Pd7MnCa2P3 (I-4m2) by DFT (r2SCAN) → field gradient Vzz (Ca) 0.83 ×10²¹ V/m², field gradient's asymmetry (Ca) 0.58, quadrupole coupling size (Ca) 0.818 MHz, highest NQR line (Ca) 0.169 MHz, field gradient Vzz (Mn) 0.42 ×10²¹ V/m², field gradient's asymmetry (Mn) 0.00
CdCu2GeSe2S2 (C2), XPS Cd 3d signal, reference: cadmium, in space group 194 by DFT (r2SCAN) → binding energy from the valence band top 405.20 eV, binding energy shift 0.00 eV, initial state part of the shift -0.86 eV, screening part of the shift 0.85 eV
AlIrCoZr (F-43m) by r2SCAN+SOC → magnetic anisotropy constant -1.73 MJ/m³, magnetic anisotropy energy -0.65 meV per magnetic atom
CaBi2B4O10 (P-1) by DFT (r2SCAN) → bulk over shear modulus 2.23, longitudinal sound speed 4.37 km/s, transverse sound speed 2.32 km/s, mean sound speed 2.59 km/s, Debye temperature 338 K, minimum lattice thermal conductivity 0.96 W/(m K)
HfSc2MgO6 (R3) by DFT (r2SCAN) → formation energy -3.7 eV per atom
Nb5Se3Sb (I4/m), randomly mixed alloy by DFT (r2SCAN) → formation energy -0.7 eV per atom
C9H16ClNO5 (P-1) by r2SCAN+rVV10 → electrons per atom (filled shells, C 2p) 2.7, band centre from the valence band top (filled shells, C 2p) -4.99 eV, electrons per atom (filled shells, H 1s) 0.5, band centre from the valence band top (filled shells, H 1s) -6.63 eV, electrons per atom (filled shells, O 2p) 4.8, band centre from the valence band top (filled shells, O 2p) -4.62 eV
In2O3 (Pnma) by DFT (r2SCAN) → mean Bader basin volume (In) 11.6 Å³, mean Bader basin volume (O) 12.0 Å³
Al4GaInN2As4 (Cm) by DFT (r2SCAN) → mean distance from In to its 3 nearest neighbours 2.372 Å, mean distance from Ga to its 3 nearest neighbours 2.175 Å
interface between Ni2Si and GaP (110) by DFT (r2SCAN) → interface energy 1.19 J/m²
clinopyroxene MgGeO3, Ge interstitial (Ge_i), Δμ at the growth limit of lowest defect ΔH_f by r2SCAN with HSE06 band edges (remark: further charges may be stable) → formation energy with Fermi level at valence band top (charge +3) -1.76 eV, formation energy with Fermi level at valence band top (charge +2) -0.30 eV, formation energy with Fermi level at valence band top (charge +1) 3.00 eV, formation energy with Fermi level at valence band top (charge 0) 5.84 eV
Na2BaMgP2O8 (P-3) by DFT (r2SCAN) → mean Bader charge (Na) 0.89 e, mean Bader charge (Ba) 1.65 e, mean Bader charge (Mg) 1.79 e, mean Bader charge (P) 3.87 e, mean Bader charge (O) -1.62 e
Sr6MnInB6O18 (P-1) by r2SCAN+U → field gradient Vzz (Mn) -6.08 ×10²¹ V/m², field gradient's asymmetry (Mn) 0.17, quadrupole coupling size (Mn) 48.5 MHz, highest NQR line (Mn) 14.5 MHz, field gradient Vzz (In) 3.96 ×10²¹ V/m², field gradient's asymmetry (In) 0.95
S (P41212), at 4 GPa by r2SCAN+D3(BJ) → enthalpy relative to the P42/mnm structure 13.91 meV/atom
MnLa2CdO6 (R3), R3 chemical order, 57% hetero-pairs by MACE-MPA-0 (machine-learned potential) → transverse speed of sound in a polycrystal 2.435 km/s, elastic Debye temperature 339.9 K
Zr4ScN4 (C2/m), spin-orbit: if heavy by r2SCAN with the coupling to phonons → Sommerfeld coefficient γ in r2SCAN, with any correction for spin-orbit coupling 14.99 mJ/(mol K²)
Ba4PdO6 (R-3c), holes by r2SCAN+SOC → highest power factor over relaxation time (300 K) 4.6 ×10¹⁰ W/(m K² s), highest power factor over relaxation time (600 K) 12 ×10¹⁰ W/(m K² s), highest power factor over relaxation time (900 K) 18 ×10¹⁰ W/(m K² s)
ScIn3S6 (R3) by r2SCAN+rVV10 → magnetic moment 0.0 μB per atom
ordered SnSe0.5S0.5 (R-3m) by r2SCAN+rVV10 → sunlight absorbed by an opaque piece 44 %, daylight through a 10 nm film 11 %, width of hyperbolic range 0.00 eV, mean interband ε2 from 800 to 2500 nm 19
AgInSeS (I212121), holes by HSE06+SOC → highest power factor over relaxation time (with a coefficient of at least 100 microvolt per K, 300 K) 8.1 ×10¹⁰ W/(m K² s)
Al10MgO16 (R3m), (11-20) surface, terminated by a half-occupied layer of Al4O8 over MgAl6O8 by DFT (r2SCAN) → filled surface states above valence top 0.58 eV, empty surface states below conduction bottom 1.18 eV, tensile surface stress averaged over directions 1.3 N/m
TiNaK2F6 (Immm) by r2SCAN+U → field gradient Vzz (K) -0.28 ×10²¹ V/m², field gradient's asymmetry (K) 0.28, quadrupole coupling size (K) 0.410 MHz, highest NQR line (K) 0.208 MHz, field gradient Vzz (Na) -0.076 ×10²¹ V/m², field gradient's asymmetry (Na) 0.20
In4La4SeS (C2/m) by DFT (PBEsol) → bulk modulus 64 GPa
a-SiC0.493 (density 2.376 g/cm³) by r2SCAN+rVV10 (remark: a learned potential made the glass) → Cahill-Pohl minimum thermal conductivity at 300 K 1.3 W/(m K), Cahill-Pohl minimum thermal conductivity at high temperature 1.7 W/(m K), longitudinal speed of sound 8.34 km/s, transverse speed of sound 5.26 km/s
CrF2 (P21/c) by hybrid DFT (HSE06) → electronic permittivity 2.42, refractive index 1.56, birefringence 0.017, reflectance below the gap 0.047, electronic polarisability 3.01 Å³ per formula unit; vs experiment: refractive index 1.511 (at 589 nm, middle principal value)
SnSi11 (Pmm2) by DFT (LDA) → formation energy 0.0 eV per atom
Y2NiPdGa4 (Amm2) by DFT (r2SCAN) → absorption of a small sphere in water (400 to 700 nm) 16 μm²/μm³, absorption of a small sphere in water (700 to 1350 nm) 5.4 μm²/μm³
ZnCuYAs2 (P3m1), at a temperature of 300 K by DFT (r2SCAN) → frequency below which heat is carried (50%) 45 cm-1, frequency below which heat is carried (90%) 90 cm-1
SnAuNb2 (P4/mmm) by DFT (r2SCAN) → states at the Fermi level 0.43 per eV per atom
BiPdGd (F-43m) by optB88-vdW → lattice constant a 6.767 Å; vs experiment: a = 6.68 Å (single crystal, XRD on crystal facets)
La6AsP3Se2 (C2), (100) in-plane biaxial strain of +2.4%, no out-of-plane cell relaxation by r2SCAN+SOC → calculated band gap 0.0 eV
ZnBa2Se3 (Pnma) by r2SCAN+rVV10 and r2SCAN → electron Frohlich coupling 1.71, electron polaron binding 39 meV, electron polaron mass 0.66 m_e, hole Frohlich coupling 2.22, hole polaron binding 52 meV